Task: estimate the DFT (r2SCAN) result for PrRh6Ge4 (P-6m2).
Answer: volume 15.7 Å³ per atom

Q: What does r²SCAN+rVV10 give for Ta3Te2Se4 (P-6m2)?
A: The energy of formation is -0.73 eV per atom.

Q: What does DFT (r2SCAN) give for KCuHfSe2S (Cmcm)?
A: The mean phonon frequency (K) is 108 cm-1, the mean phonon frequency (Cu) is 126 cm-1, the mean phonon frequency (Hf) is 100 cm-1, the mean phonon frequency (Se) is 149 cm-1 and the mean phonon frequency (S) is 252 cm-1.

Task: estimate the DFT (r2SCAN) result for Th2Ni2Hg (P4/mbm).
Answer: density 12.21 g/cm³, energy above competing phases -33 meV/atom, cohesive energy 4.79 eV/atom and states at Fermi level 0.75 per eV per atom

Task: estimate the SOGGA result for Au2InSn3 (P-4m2).
Answer: volume 24.0 Å³ per atom

Q: What does DFT (r2SCAN) give for PaUSbN2 (I4mm)?
A: The nearest neighbours (Pa–N) is 2.25 Å, the nearest neighbours (U–N) is 2.31 Å and the nearest neighbours (U–Sb) is 3.40 Å.

Q: What does PBEsol+D3(BJ) give for Cd5Se3Te2 (Imm2)?
A: The theoretical band gap is 0.18 eV.
In experiments on CdSe0.6Te0.4 (hexagonal, P63mc), the band gap is 1.55 eV (film, optical absorption).

Task: estimate the r²SCAN+rVV10 result for Fm-3m RbBr(110) on P63/mmc K3P(0001), fit 2.
Answer: work of separation 0.327 J/m², shortest distance across 3.14 Å and interface dipole -0.273 eV

Task: estimate the DFT (r2SCAN) result for CuInAl4S8 (R3m) (remark: signs depend on the cell's orientation).
Answer: Pockels coefficient (r22) 0.57 pm/V, Pockels coefficient (r51) -0.50 pm/V, Pockels coefficient (r33) 0.25 pm/V and Pockels coefficient (r13) -0.20 pm/V

Q: What does DFT (r2SCAN) give for Ga2V5S8 (P-1) (no spin)?
A: The energy of formation is -0.90 eV per atom.

Task: estimate the DFT (r2SCAN) result for a random solid solution of Zr5Ge0.75Ga2.25 (P6_3/mcm).
Answer: energy of formation -0.67 eV per atom

Q: What does r²SCAN with HSE06 band edges give for interstitial In in MgIn2S4 (Fd-3m) (remark: further charges may be stable)?
A: The emission width at 300 K (hole capture at charge +2) is 0.36 eV.